Simulation summary

* YPt2B (space group P6222): r²SCAN Y 4d PDOS per atom integrated over occupied states 2.0, Y 4d-band center vs. E_F (occupied states) -3.19 eV, Pt 5d PDOS per atom integrated over occupied states 8.9, Pt 5d-band center vs. E_F (occupied states) -3.98 eV, B 2p PDOS per atom integrated over occupied states 2.6, B 2p-band center vs. E_F (occupied states) -4.65 eV
* Sc4CSe3 (space group I4/mmm): r²SCAN Sc 3d PDOS per atom integrated over occupied states 1.9, Sc 3d-band center vs. E_F (occupied states) -3.31 eV, C 2p PDOS per atom integrated over occupied states 3.5, C 2p-band center vs. E_F (occupied states) -2.43 eV, Se 4p PDOS per atom integrated over occupied states 4.8, Se 4p-band center vs. E_F (occupied states) -5.05 eV
* CaYGa4 (space group P6/mmm): r²SCAN Y 4d PDOS per atom integrated over occupied states 1.9, Y 4d-band center vs. E_F (occupied states) -2.23 eV, Ga 4s PDOS per atom integrated over occupied states 1.0, Ga 4s-band center vs. E_F (occupied states) -7.06 eV, Ga 4p PDOS per atom integrated over occupied states 2.5, Ga 4p-band center vs. E_F (occupied states) -2.63 eV
* Bi2O2(SO4) (space group C2/c), neutral vacant S site, S-rich conditions: r²SCAN Δμ_tot 0.0 Bohr magnetons
* Zr3Ga2 (space group P4/mbm): r²SCAN average Bader volume of Zr 18.1 Å3, average Bader volume of Ga 22.9 Å3
* Nb2MoSe6 (space group C2/m): r2SCAN+rVV10 computed energy band gap of an isolated layer 0.00 eV
* stannic fluoride (space group I41/amd): r²SCAN volume 11.8 Å3/atom; vs measured: SnF4 (I4/mmm): volume = 13.01 Å³/atom (diffraction)
* RbHfF5 (space group Cmce), Sr-for-Rb substitution: r2SCAN with HSE06 band edges (remark: further charges may be stable) trap level E_t − E_v (+1/0) 7.31 eV, trap depth E_c − E_t (+1/0) 1.81 eV
* BaPtZn2Ge (space group I4mm): PET-OMat-S (machine-learned potential) elastic constant C44 26.38 GPa, isotropic Poisson ratio (VRH) 0.334, v_L (polycrystal) 3.354 km s⁻¹, transverse sound velocity v_t of the polycrystalline aggregate 1.676 km s⁻¹, Debye temperature (elastic) 199.8 K
* CsMnP4O12 (space group P21): r2SCAN+U spontaneous polarization 0.7 μC/cm2, barrier height for polarisation switching, upper bound 14.0 meV per atom
* Ca5Y3Mn3Ti5O24 (space group P1): r2SCAN+U E_hull 15 meV per atom, mass per unit volume 4.64 g/cm^3
* BaAuAgGe2(100) surface (space group I-4m2), slab thickness = 6.9 Å: r2SCAN+SOC surface energy 0.81 J/m2
* B5N3As2 (space group Cm): MACE-MPA-0 (machine-learned potential) (remark: doubtful: it relaxed to a cell whose proportions differ from the given one's by over 8%) bulk modulus K 203 GPa
* CoGaCrO4 (space group P4122), at 600 K: r2SCAN+U cubic anharmonic force as a percentage of the harmonic force at classical thermal displacements 21, percentage share of four-phonon interactions in the scattering of heat-conducting phonons 6, percentage of lattice thermal conductivity from wave-like tunnelling 6
* Sr2Pd3Ag (space group R-3m): r²SCAN DOS(E_F) 0.38 per eV per atom
* SrCd3Br8 (space group R-3m): r2SCAN+rVV10 average Bader volume of Sr 18.6 Å3, average Bader volume of Cd 17.3 Å3, average Bader volume of Br 36.8 Å3